* CsTaS3 in No. 36: DFT-HSE06 calculated band gap 1.26 eV
* BaReO3 in No. 194: DFT-r2SCAN density 9.08 g/cm³, energy above competing phases 45 meV/atom, cohesive energy 5.93 eV/atom
* cubic germanium telluride: DFT-PBE volume 27.2 Å³ per atom [lab value: volume 26.81 Å³/atom (diffraction)]
* NaBaAgS2 in No. 119: DFT-HSE06 calculated band gap 2.39 eV
* Ba4CaZr3O11 in Amm2: DFT-r2SCAN net magnetic moment 0.00 μB per atom
* CoNi in No. 187, double counting: fixed, kelvin: 600: PBEsol+DMFT at 600 K with a fixed double counting magnetic ions' share of the states at the poorer edge of the gap by DMFT, taken as 0 if there is no gap or a wide band sets it 0.0 %
* TlHf2Te4 in No. 160: r2SCAN+rVV10 barrier to sliding 1.31 meV/Å², barrier to sliding, at the harder gap if there are two 1.31 meV/Å²
* NaSr2ReO6 in No. 87: r2SCAN with independent particles and HSE06's gap, at long wavelengths long-wave birefringence by independent particles 0.006, long-wave refractive index by independent particles 2.13